First-principles data

* Ca2Au3Sn (Pmm2): DFT (r2SCAN) absorption of a small sphere in water (400 to 700 nm) 23 μm²/μm³, absorption of a small sphere in water (700 to 1350 nm) 8.4 μm²/μm³
* B$_{2}$Rh$_{5}$SnY$_{2}$ (P4/mbm, No. 127): DFT (r2SCAN) states at the Fermi level 0.19 per eV per atom
* In2Ga3P4As (Cm), -2% uniaxial strain along [100]: DFT (r2SCAN) energy relative to the unstrained cell 3.937 meV/atom, uniaxial stress, positive in tension -2.707 GPa
* AgCl$_{4}$Cu$_{3}$ (I$\bar{4}$2m, No. 121), (001) in-plane biaxial strain of +1.6%: DFT (r2SCAN) energy relative to the unstrained cell 0.651 meV/atom, mean in-plane stress, positive in tension 0.313 GPa
* hexagonal La2O3 (P-3m1), Sr on La's site next to Zr on La's site: PBE0 (remark: the host may rearrange around Sr_La–Zr_La(-1); a level of Zr_La(0) may be missing) binding energy (positive if they attract) (Sr_La(-1) + Zr_La(0) → Sr_La–Zr_La(-1)) 0.15 eV
* Ag2Au3Ga2 (C2/m): DFT (r2SCAN) formation energy -0.1 eV per atom
* BeP$_{2}$ (beryllium diphosphide) (C2/c, No. 15), Be 1s XPS peak, reference: beryllium, in space group 194: DFT (r2SCAN) binding energy from the valence band top 111.08 eV, binding energy shift -0.72 eV, initial state part of the shift -0.93 eV, screening part of the shift 0.21 eV
* Fd-3m CoCr2O4(110) on R-3m Ba3Nb2O8(01-12): r2SCAN+rVV10 with HSE06 band edges valence offset (film less substrate) 1.58 eV, conduction offset (film less substrate) -0.755 eV
* AlCTaZr (P$\bar{6}$m2, No. 187): DFT-PBEsol elastic constant C33 275.9 GPa, elastic constant C44 122.0 GPa, Poisson's ratio (Hill average) 0.232, longitudinal speed of sound in a polycrystal 6.113 km/s, transverse speed of sound in a polycrystal 3.610 km/s, elastic Debye temperature 479.0 K
* TiBi2 (Fddd): DFT (r2SCAN) magnetic moment 0.0 μB per atom
* NiPt (Pmma, No. 51): DFT (r2SCAN) formation energy -0.1 eV per atom; vs experiment: NiPt (P4/mmm): formation enthalpy = -19 kJ/mol (298 K, calorimetry)
* Ba$_{4}$I$_{5}$P (Immm, No. 71): DFT (r2SCAN) density 4.315 g/cm³, mean distance to the nearest neighbour 3.377 Å, lattice constant a 5.000 Å, lattice constant b 9.291 Å, lattice constant c 20.12 Å, mean distance from the P site to its 6 nearest neighbours 3.297 Å
* CGeZr$_{2}$ MAX phase: DFT-PBEsol bulk modulus 155 GPa
* AlCaInS$_{4}$ (Cmcm, No. 63): PET-MAD-S 1.6 (machine-learned potential) formation energy -1.4 eV per atom
* CoPt2S4 (Imma): DFT (r2SCAN) field gradient Vzz (Co) -2.95 ×10²¹ V/m², field gradient's asymmetry (Co) 0.50, quadrupole coupling size (Co) 29.9 MHz, highest NQR line (Co) 6.25 MHz
* AlNbO4 (C2/m), electrons: r2SCAN with spin–orbit coupling Seebeck coefficient at 300 K (doping 1e+18 per cm³) -594 μV/K, Seebeck coefficient at 300 K (doping 1e+19 per cm³) -397 μV/K, Seebeck coefficient at 300 K (doping 1e+20 per cm³) -211 μV/K, Seebeck coefficient at 300 K (doping 1e+21 per cm³) -85 μV/K